r2SCAN predicts that Pt4Mo5 (I4/mmm) has an energy above hull of 101 meV/atom, a cohesive energy of 5.86 eV/atom, a states at Fermi level of 0.75 per eV per atom, an unenhanced Sommerfeld coefficient of 15.84 mJ/(mol K²), a density of 15.18 g/cm³ and a formation energy with spin-orbit coupling of -0.204 eV/atom.
As measured, BiLi (P4/mmm) has a Sommerfeld coefficient of 2.9 mJ/(mol K²) (at a low temperature, from the heat capacity, on a single crystal) and a density of 7.43 g/cm³ (tetragonal, X-ray). r2SCAN predicts that alpha-BiLi has an energy above hull of 17 meV/atom, a cohesive energy of 2.33 eV/atom, a states at Fermi level of 0.31 per eV per atom, an unenhanced Sommerfeld coefficient of 1.46 mJ/(mol K²), a density of 7.50 g/cm³ and a formation energy with spin-orbit coupling of -0.387 eV/atom.
r2SCAN predicts that WTi (Pmma) has an energy above hull of 69 meV/atom, a cohesive energy of 6.31 eV/atom, a states at Fermi level of 1.09 per eV per atom, an unenhanced Sommerfeld coefficient of 5.14 mJ/(mol K²), a density of 11.84 g/cm³ and a formation energy with spin-orbit coupling of 0.027 eV/atom.
r2SCAN gives Fe5B2P (I4/mcm) an energy above hull of 0.0 meV/atom, a cohesive energy of 5.18 eV/atom, a states at Fermi level of 0.57 per eV per atom, an unenhanced Sommerfeld coefficient of 10.80 mJ/(mol K²) and a density of 7.11 g/cm³.